At the rSCAN level, Cd₂Pd (space group I4/mcm) (on the lattice of PdIn2) shows a calculated band gap Eg of 0.0 eV. According to r2SCAN, Mn2CoSi3 (space group Cmmm) (remark: not the ground state) has a calculated band gap Eg of 0.0 eV. At the r2SCAN level, RhPd2Be3 (space group P4/mmm) shows a calculated band gap Eg of 0.0 eV. According to HSE06, Sc₂Mn₂O₇ (space group Fd3̄m) has a calculated band gap Eg of 3.0 eV. At the HSE06 level, GaBP2 (space group P3m1) (-1.6% biaxial strain in the (11-20) plane) shows a calculated band gap Eg of 0.5 eV. According to HSE06, a (100)-oriented film of IrFeB (about 8 Å thick (on the ordered crystal's own axes)) has a calculated band gap Eg of 0.0 eV. According to HSEsol, Al₂NiCo₃ (space group Cm) (+0.8% biaxial strain in the (100) plane) has a calculated band gap Eg of 0.0 eV. At the HSE06 level, CmCrPo₂O (space group C2/m) shows a calculated band gap Eg of 0.0 eV. At the HSE06 level, TiSiN₂ (space group Pmma) shows a calculated band gap Eg of 1.2 eV. At the r2SCAN level, Zn₄PtRhSi₂ (space group P6̄m2) shows a calculated band gap Eg of 0.0 eV. At the r2SCAN+rVV10 level, SnSr₂O₄ (space group P2₁/c) (+1.6% uniaxial strain along [010]) shows a calculated band gap Eg of 3.0 eV. As measured, unstrained SnSr2O4 (Cmce) has an optical gap of 4.6 eV (roughly, at an unstated temperature, by optical absorption). According to HSE06, CsAcTiS4 (space group P21/m) has a calculated band gap Eg of 3.3 eV. According to B3LYP, HgFr₄As₂ (space group C2/m) has a calculated band gap Eg of 1.1 eV. According to PBEsol+DMFT, Cd₂FeSeTe₂ (space group C2/m) (on the lattice of FeGe2SeTe2) has a calculated band gap Eg of 0.0 eV. At the HSE06 level, RhRuBaP₂ (space group I4̄m2) shows a calculated band gap Eg of 0.0 eV. At the HSE06 level, Ga₂PbS₄ (space group Fddd) shows a calculated band gap Eg of 3.2 eV. In experiments on it, the band gap is 2.67 eV (orthorhombic). According to r2SCAN, Zn₃W (space group Pm3̄m) has a calculated band gap Eg of 0.0 eV. According to r2SCAN, LaTeO₄F (space group C2/m) has a calculated band gap Eg of 3.8 eV. According to rVV10, C₂H₁₂F₆N₆Ti (space group C2/m) (at 2 GPa) has a calculated band gap Eg of 2.2 eV. At the HSE06 level, a disordered solid solution of AlAs₀.₉₂₃N₀.₀₇₇ (space group F4̄3m) shows a calculated band gap Eg of 1.9 eV. According to r2SCAN, NbHfZn₃N₅ (space group P2₁) has a calculated band gap Eg of 3.0 eV. According to HSE06, Ba₇SiN₆ (space group Pbcn) has a calculated band gap Eg of 1.9 eV. At the HSE06 level, ZnBi₂F₁₂ (space group P1̄) shows a calculated band gap Eg of 4.3 eV. At the HSE06 level, Zr₇HfC₄P (space group R3m) shows a calculated band gap Eg of 0.0 eV.